First-principles data

Within r2SCAN+rVV10 with independent particles and HSE06's gap, orthorhombic Na₃Cu₃SeS₂ in Pmmn is found to have a spread of the onset of absorption between polarisations of 0.65 eV, an electronic permittivity by independent particles of 6.10, a limiting solar efficiency of a film 500 nm thick of 29.7 % and an absorption coefficient at 589 nm of 3.71 per μm.
As measured, YF3 (Pnma) has an electronic permittivity of 2.453 (along c, 295 K, polarized infrared reflectance). Within r2SCAN with independent particles and HSE06's gap, β-YF₃ (gap: HSE06, wavelength: 589, thickness: 500) is found to have a spread of the onset of absorption between polarisations of 0.13 eV, an absorption coefficient at 589 nm of 0.00 per μm, a limiting solar efficiency of a film 500 nm thick of 0.0 %, an electronic permittivity by independent particles of 2.45 and a Abbe number of 102.5.
Within r2SCAN+rVV10 with independent particles and HSE06's gap, rhombohedral ordered Mg₀.₅Hg₀.₅Te in R3m is found to have a spread of the onset of absorption between polarisations of 0.20 eV, an electronic permittivity by independent particles of 7.94 and an absorption coefficient at 589 nm of 11.37 per μm.